DFT results

- Ca<sub>2</sub>AuAl (space group Amm2, no. 38): DFT (r2SCAN) electronic density of states at the Fermi level N(E<sub>F</sub>) 0.75 per eV per atom
- SnSbBS<sub>4</sub> (space group P2<sub>1</sub>, no. 4): r2SCAN and r2SCAN+rVV10 static dielectric constant 23.6
- CaAuP (space group P6<sub>3</sub>/mmc, no. 194), (0001) slab, outermost layer half a plane of Ca, subsurface AuP: DFT (r2SCAN) surface energy 1.02 J/m²
- α-Al<sub>2</sub>O<sub>3</sub>, (F<sub>O</sub>–V<sub>Al</sub>) defect complex: DFT (r2SCAN) (remark: the host may rearrange around F_O–v_Al(+2); the host may rearrange around v_Al(+1); v_Al can rearrange into a lower defect) complex binding energy ((F<sub>O</sub>-V<sub>Al</sub>)[2+] formed from F<sub>O</sub>[+] + V<sub>Al</sub>[+], isolated defects minus complex) 0.70 eV
- amorphous In66Ga34 oxide: r2SCAN+rVV10 (remark: a learned potential made the glass) harmonic specific heat at 500 K 0.457 J/g·K, harmonic specific heat at 600 K 0.470 J/g·K
- Ba<sub>2</sub>TiS<sub>4</sub> (space group P2<sub>1</sub>/m, no. 11), self-localized electron: r2SCAN+rVV10 E<sub>trap</sub> 0.19 eV, energy level below the conduction band minimum 0.56 eV, distortion energy E<sub>dist</sub> 0.37 eV, hopping energy barrier E<sub>hop</sub> 0.03 eV
- Na<sub>5</sub>FeO<sub>4</sub> (space group Pbca, no. 61): r2SCAN+U E<sub>hull</sub> 2 meV/atom, mass per unit volume 2.84 g/cm³
- CuCdAlS<sub>3</sub> (space group Cm, no. 8): DFT (r2SCAN) (remark: signs depend on the cell's orientation) EO coefficient r11 -2.39 pm/V, EO coefficient r33 2.38 pm/V, EO coefficient r23 2.05 pm/V, EO coefficient r42 1.45 pm/V, EO coefficient r31 1.00 pm/V, EO coefficient r13 -0.81 pm/V
- Ca<sub>3</sub>ZnAl<sub>3</sub>Ge<sub>2</sub> (space group P-62m, no. 189): DFT (r2SCAN) C11 110 GPa, C12 39.0 GPa, C13 32.3 GPa, C33 127 GPa, C44 57.6 GPa
- ordered NaMg<sub>0.5</sub>Zn<sub>0.5</sub>Sb (space group Ibam, no. 72): r2SCAN+rVV10 heat of formation -0.51 eV/atom
- SmHP<sub>4</sub>O<sub>12</sub> (space group P-1, no. 2): r2SCAN shifted to the HSE06 gap zero-frequency electronic refractive index 1.59, high-frequency dielectric constant ε<sub>∞</sub> 2.52, 589 nm refractive index 1.60, long-wavelength refractive-index anisotropy 0.037, birefringence at 589 nm 0.038, ν<sub>d</sub> 79
- C substituting for Ge or Si at the PtSi(110)/Si<sub>0.5</sub>Ge<sub>0.5</sub>(111) interface, 1.25×10¹⁴ per cm²: DFT (r2SCAN) (remark: another sort of site lies lower; an idealized interface; this method failed its lab check) ΔE (substituting for Ge in bulk Si<sub>0.5</sub>Ge<sub>0.5</sub>, relative to the main interface site) 1.43 eV, ΔE (substituting for Si in bulk Si<sub>0.5</sub>Ge<sub>0.5</sub>, relative to the main interface site) 1.47 eV, energy at the Ge site in the sixth atomic layer of Si<sub>0.5</sub>Ge<sub>0.5</sub> relative to the main interface site 1.36 eV, energy relative to the main interface site (Ge site, third atomic layer of Si<sub>0.5</sub>Ge<sub>0.5</sub>) 0.99 eV, energy on the Si site in the first atomic layer of Si<sub>0.5</sub>Ge<sub>0.5</sub> relative to the main interface site 1.06 eV, energy on the Si site in the first atomic layer of PtSi relative to the main interface site 0.00 eV
- CaMgPd<sub>2</sub>Si<sub>2</sub> (space group P-3m1, no. 164), +1% uniaxial strain along [11-20]: hybrid DFT (HSE06) calculated electronic band gap 0.00 eV
- Y6SnGe2Se3 (space group C2/m): r2SCAN+rVV10 4d-projected local density of states at the Fermi level per eV per yttrium atom 0.20, 5s-projected local density of states at the Fermi level per eV per tin atom 0.001, 5p-projected local density of states at the Fermi level per eV per tin atom 0.32, 4s-projected local density of states at the Fermi level per eV per germanium atom 0.001, 4p-projected local density of states at the Fermi level per eV per germanium atom 0.15, 4p-projected local density of states at the Fermi level per eV per selenium atom 0.038
- CuNbO3 (space group P21/c): GW (G₀W₀@r2SCAN) calculated smallest direct gap 1.334 eV, median optical transition energy 4.654 eV [measured: CuNbO3 (C2/m): smallest direct gap 2.09 eV (powder, diffuse reflectance)]
- W<sub>2</sub>CuAl (space group Pmmm, no. 47): PET-OMAD-S (machine-learned potential) softest optical mode frequency at q = 0 (negative if unstable) -48.39 cm^-1
- Heusler Pd<sub>2</sub>MnGe (space group Fm-3m, no. 225), (100) slab, outermost layer half a plane of Pd, subsurface MnGe: DFT (r2SCAN) workfunction 4.43 eV
- Ca<sub>2</sub>PdPt<sub>3</sub>Al<sub>4</sub> (space group P-4m2, no. 115): DFT (r2SCAN) ε<sub>2</sub>^inter(0.5 eV) 112, ε<sub>2</sub>^inter(0.75 eV) 75, ε<sub>2</sub>^inter(1 eV) 38, ε<sub>2</sub>^inter(1.25 eV) 29, ε<sub>2</sub>^inter(1.5 eV) 21, ε<sub>2</sub>^inter(2 eV) 11
- Pb<sub>4</sub>MgSe<sub>3</sub>Te<sub>2</sub> (space group R-3m, no. 166): GFN1-xTB (tight binding) (remark: without LO-TO splitting) highest phonon wavenumber at q = 0 (without LO–TO splitting) 201 cm^-1
- Sr<sub>2</sub>SiS<sub>4</sub> (space group P2<sub>1</sub>/m, no. 11): DFT (r2SCAN) compression modulus 38 GPa
- Zn<sub>2</sub>(BO<sub>3</sub>)Br (space group R-3c, no. 167): DFT (r2SCAN) electron density-of-states effective mass 0.46 m_0, conduction band effective density of states N<sub>c</sub> at 300 K 7.7e+18 cm^-3, energy separation to the next conduction band 1.28 eV, hole effective mass m<sub>h</sub>* 7.6 m_0, hole DOS mass m<sub>dh</sub> 8.7 m_0, effective density of states at the valence band edge at 300 K 6.4e+20 cm^-3
- Ge2Pb9C5 (space group R3m): EV93 density of states within about 0.4 eV of the Fermi energy 0.422 states/eV per atom
- ZrRh<sub>3</sub>Ga<sub>2</sub> (space group P-3m1, no. 164): DFT (r2SCAN) Zr-site V<sub>zz</sub> -1.60 ×10²¹ V/m², asymmetry parameter η of the Zr EFG tensor 0.00, magnitude of the Zr quadrupole coupling constant 6.81 MHz, maximum zirconium nuclear quadrupole resonance (NQR) frequency 2.04 MHz
- La<sub>2</sub>GaN<sub>3</sub> (space group C2/c, no. 15), Cr<sub>Ga</sub>: r2SCAN with HSE06 band edges (remark: further charges may be stable) ZPL for capture of a valence-band hole (initial charge state +2) 1.41 eV, reorganization energy for hole capture by the q = +2 defect 0.51 eV, average phonon energy for hole capture in charge state +2 75 meV, lower bound on the Huang–Rhys factor S for hole capture in charge state +2 6.8, classical hole capture barrier from the configuration coordinate diagram (initial charge +2) 0.41 eV, peak emission energy E<sub>em</sub> for hole capture at charge +2 (if radiative) 0.91 eV
- Co(NO<sub>3</sub>)<sub>2</sub>·2H<sub>2</sub>O (space group P2<sub>1</sub>/c, no. 14): r2SCAN+U+rVV10 C44 25.0 GPa, C55 13.9 GPa, C66 26.5 GPa, C15 -3.9 GPa, C25 -7.9 GPa, C35 -5.3 GPa
- CsKSn<sub>2</sub>O<sub>3</sub> (space group R-3m, no. 166): r2SCAN+rVV10 heat of formation -1.61 eV/atom
- CuP<sub>3</sub>O<sub>9</sub> (space group Cc, no. 9): r2SCAN and HSE06 (remark: signs depend on the cell's orientation) piezoelectric stress coefficient e<sub>11</sub> 0.15 C m⁻², piezoelectric stress coefficient e<sub>12</sub> -0.06 C m⁻², piezoelectric stress coefficient e<sub>13</sub> 0.04 C m⁻², piezoelectric stress coefficient e<sub>15</sub> -0.02 C m⁻², piezoelectric stress coefficient e<sub>24</sub> -0.08 C m⁻², piezoelectric stress coefficient e<sub>26</sub> 0.05 C m⁻²
- δ-MoN (space group P6<sub>3</sub>mc, no. 186): r2SCAN+rVV10 mass per unit volume 9.15 g/cm³, energy above the lowest-energy combination of other phases 22 meV/atom, cohesive energy per atom 5.99 eV/atom, D(E<sub>F</sub>) 0.33 per eV per atom [measured: MoN (hexagonal): density 9.2 g/cm³ (298 K)]
- SiB<sub>4</sub>P<sub>3</sub> (space group P-43m, no. 215), spin-orbit: if heavy: anisotropic Eliashberg theory in r2SCAN anisotropic Migdal–Eliashberg critical temperature T<sub>c</sub> (r²SCAN, SOC-corrected where applicable) 5.9 K
- C<sub>10</sub>H<sub>8</sub>N<sub>2</sub>O<sub>4</sub>S (space group P-1, no. 2): hybrid DFT (HSE06) calculated electronic band gap 2.86 eV
- Sc2Pd4ZnSn (space group R-3m), 119Sn Mössbauer spectrum: DFT (r2SCAN) Sn isomer shift δ (vs. CaSnO<sub>3</sub> or SnO<sub>2</sub>) 1.43 mm/s, tin quadrupole splitting Δ -0.02 mm/s, Sn-site V<sub>zz</sub> 0.24 ×10²¹ V/m², asymmetry parameter η of the Sn EFG tensor 0.00
- FeHfSbO6 (space group P42nm), (110) surface, ending in 3 O over Fe2Hf2Sb2O6, from the bulk band edges: r2SCAN+U surface ionization potential 7.98 eV